{"formula": "LaNb2AgO7 (I41/acd, 176 atoms per cell, diffraction)", "source": "lab-measured", "unit cell volume [Å³]": 2575}
{"formula": "CoH16C5N4ClO3 (Pca21, 120 atoms per cell, diffraction)", "source": "lab-measured", "unit cell volume [Å³]": 1021}
{"formula": "YAlPd (P-62m, 9 atoms per cell, 300 K, X-ray powder diffraction)", "source": "lab-measured", "unit cell volume [Å³]": 178}
{"formula": "Pr3RuCl3 (Pnma, 28 atoms per cell, 293 K, diffraction)", "source": "lab-measured", "unit cell volume [Å³]": 721.3}
{"formula": "ScB12 (Fm-3m, Z = 4, diffraction)", "source": "lab-measured", "unit cell volume [Å³]": 405.6}
{"formula": "YbSnPd2 (Fm-3m, Z = 4, diffraction)", "source": "lab-measured", "unit cell volume [Å³]": 281.7}
{"formula": "K2SbCl3F2 (P212121, Z = 4, 296 K, diffraction)", "source": "lab-measured", "unit cell volume [Å³]": 798.6}
{"formula": "NiMoP8 (P-31c, 20 atoms per cell, diffraction)", "source": "lab-measured", "unit cell volume [Å³]": 292.7}